Q: What does r²SCAN give for CuZn6Ga2 (Immm)?
A: The bulk resistivity times mean free path along the axis where the product is largest is 10.3 ×10⁻¹⁶ Ω m².

Task: estimate the RPBE result for the FePt₈(301) surface (I4/mmm).
Answer: hydrogen adsorption energy calculated with the RPBE functional -0.35 eV

Q: What does HSE06 give for B1 manganese(II) oxide?
A: The electronic dielectric constant is 4.60, the optical refractive index is 2.15, the optical birefringence is 0.000, the normal-incidence reflectivity from ε_∞ is 0.133 and the clamped-ion polarisability is 2.85 Å³ per formula unit.
Experiment gives it an electronic permittivity of 4.85 (rocksalt, single crystal, infrared reflectivity up to 8000 cm-1) and a refractive index of 2.16 (manganosite, red light).

Q: What does HSE06 give for TiRuCoAl (Pmmm)?
A: The G_H is 148.8 GPa, the Young's modulus (Voigt–Reuss–Hill average) is 364.7 GPa, the ν_H is 0.226, the v_L (polycrystal) is 7.439 km/s, the transverse sound velocity v_t of the polycrystalline aggregate is 4.427 km/s and the Debye temperature Θ_D from the average sound velocity is 623.1 K.

Task: estimate the r²SCAN result for La₇Pt₅In₆Ge₃ (P6̄).
Answer: shear modulus of elasticity 33.7 GPa, Young's modulus E 89.1 GPa, Poisson ratio (ν) 0.32, D_calc 9.17 g cm⁻³, bulk modulus 82.5 GPa and universal elastic anisotropy index 0.39

Task: estimate the r²SCAN result for Hf₂FeSi₂ (C2/m).
Answer: V/N 15.7 A^3/atom

Q: What does LDA give for a neutral Cr-on-Se antisite in CrAsSe (Pca21) (24-atom cell) (remark: doubtful)?
A: The calculated HOMO-LUMO gap is 0.000 eV.

Q: What does r2SCAN with HSE06 band edges give for the magnesium self-interstitial in rock salt magnesium sulfide (remark: further charges may be stable)?
A: The unpaired electron count at charge +2 is 0.00 and the unpaired electron count at charge +1 is 1.